First-principles data

Q: What does r2SCAN give for Y6C3Te2 (space group C2/m)?
A: The ħω_p is 1.99 eV, the Fermi-surface rms average of vF is 3.47 ×10⁵ m/s, the ρ·λ is 46.5 ×10⁻¹⁶ Ω m², the minimum plasma frequency is 1.21 eV, the ħω_p (max) is 2.39 eV and the product of resistivity and electron mean free path along the most favourable axis is 33.6 ×10⁻¹⁶ Ω m².

Q: What does PBEsol give for a (010)-oriented film of Au2Ag6Sb (thickness ≈ 13 Å, indices referred to the ordered cell, Mg substituted for the outermost Ag)?
A: The DOS near EF (about ±0.2 eV) is 0.352 states/eV per atom.

Q: What does HSE06 give for CsAuSe2S (space group C2/c, #15)?
A: The calculated electronic band gap is 2.1 eV.

Q: What does r2SCAN+rVV10 give for amorphous Si0.179C0.821:H (33 at.% H, mass density 2.372 g cm⁻³) (remark: a learned potential made the glass; the glass is under strong stress; this method failed its lab check; its conductivities tend to be low)?
A: The κ at room temperature in the Allen-Feldman model is 1.09 W m⁻¹ K⁻¹ and the thermal diffusivity coefficient at room temperature is 0.536 mm²/s.

In the lab, Ni2TiSn (Fm-3m) shows a formation enthalpy of -187 kJ/mol (298 K, direct reaction calorimetry).
Task: estimate the LAK result for Ni2TiSn (space group Fm-3m).
Answer: formation energy per atom -0.3 eV per atom

Task: estimate the r2SCAN with HSE06's shift result for amorphous silicon boron zirconium oxide (B/(Si+B+Zr) = 0.36, Zr/(Si+B+Zr) = 0.06) (remark: a learned potential made the glass).
Answer: calculated optical band gap (Tauc) 6.280 eV and n(633 nm) 1.502

Q: What does PBEsol+DMFT give for MnP-type vanadium monosulfide?
A: The maximum long-time d-shell magnetic moment in the paramagnetic phase is 0.402 μB, the highest instantaneous on-site magnetic moment of the d electrons is 1.883 μB and the ratio of the quasiparticle effective mass to the band mass is 1.480.

Task: estimate the MACE-MPA-0 (machine-learned potential) result for Ba4TeSI2 (space group P-1, #2).
Answer: Hill-averaged shear modulus GH 12.95 GPa, polycrystalline Young's modulus (Hill) 33.69 GPa, maximum phonon frequency at Γ (simulation cell) 149.5 cm-1, configurational energy (P2/m ordering taken as zero) 31.66 meV atom⁻¹, Poisson's ratio (Hill) 0.301 and vL (polycrystal) 3.039 km/s

Q: What does r2SCAN give for Cu2ZnSiTe4 (space group I-4, #82)?
A: The K0 is 54 GPa.

Q: What does r2SCAN give for GeIrSe (space group P21, #4)?
A: The phonon cutoff frequency is 318 cm-1, the frequency of the highest longitudinal optical (LO) mode at the Γ point is 318 cm-1, the average phonon frequency is 186 cm-1, the θD (from mean phonon frequency) is 357 K, the widest phononic band gap is 17 cm-1 and the ZPE is 34.6 meV atom⁻¹.

Task: estimate the r2SCAN+U result for BiNi2SbO6 (space group R3, #146).
Answer: absolute local spin moment on Ni including SOC 1.68 μB

Experimentally, Li2SiF6 (P321) has a density of 2.8 g/cm³ (hexagonal).
Q: What does r2SCAN give for lithium hexafluorosilicate (space group P321, #150)?
A: The distance to the convex hull is 0.0 meV atom⁻¹, the atomisation energy per atom is 4.84 eV per atom and the density is 2.99 g/cm³.

Q: What does HSE06 give for TiSnTe (space group P4/nmm, #129) (remark: doubtful: it includes the strain energy of another functional's geometry)?
A: The formation energy per atom is -0.5 eV per atom.

Task: estimate the HSE06 result for InAl3AsSb3 (space group Cm) (at 2 GPa).
Answer: lowest optical-branch frequency at the BZ center (negative for an imaginary mode) 40.29 cm-1

Task: estimate the PBEsol result for Hg substituting for Al in Fe7Al4Ge6 (space group Im-3m) (1 in 8).
Answer: a-axis lattice constant 7.665 Å, avg. dopant–NN distance (12 neighbors) 2.761 Å and relative change in volume per atom 1.514 %

Task: estimate the r2SCAN result for La2Rh3PdP4 (space group P-4m2).
Answer: Vzz at the La nucleus -1.60 ×10²¹ V/m², asymmetry parameter η of the La EFG tensor 0.98, magnitude of e²qQ/h at the La site 7.97 MHz and highest nuclear quadrupole resonance frequency of lanthanum 1.53 MHz

Task: estimate the r2SCAN result for Fr3Rb2IO6 (space group C2/m, #12).
Answer: effective hole mass mh parallel to [101] 2.4 m₀ and effective hole mass mh parallel to [10−1] 18 m₀

Task: estimate the r2SCANh result for Sr3Cd3Sb4 (space group I-43d, #220).
Answer: calculated smallest valence-to-conduction band separation at the same k-point 1.31 eV, density 6.04 g/cm³ and formation energy with respect to competing phases 133 meV atom⁻¹

Task: estimate the r2SCAN result for Sr2Pt (space group P-62m, #189).
Answer: density of electronic states at εF 0.19 per eV per atom

Task: estimate the r2SCAN result for La2PtSn2 (space group C2/m, #12).
Answer: elastic tensor component C11 120 GPa, elastic tensor component C12 52.3 GPa, elastic tensor component C13 39.4 GPa, elastic tensor component C22 123 GPa, elastic tensor component C23 59.9 GPa and elastic tensor component C33 124 GPa

Q: What does SCAN+rVV10 give for TiPdZn2 (space group F-43m, #216)?
A: The formation energy per atom is -0.5 eV per atom.

Q: What does r2SCAN+rVV10 with HSE06 band edges give for TiAl(001)/Y2O3(110) (remark: this method failed a lab check: a barrier's change between two metals on one substrate)?
A: The n-type SBH is 0.94 eV and the p-type SBH is 4.74 eV.

Task: estimate the r2SCAN result for Sr4Zn3In (space group I4/mmm, #139).
Answer: width of the photon-energy range with hyperbolic dispersion 0.00 eV and avg. Im ε_inter for λ from 800 to 2500 nm 29

Task: estimate the PBEsol result for the (110) surface of YAg8 (space group I4/mmm) (18.6 Å film).
Answer: electron work function 4.3 eV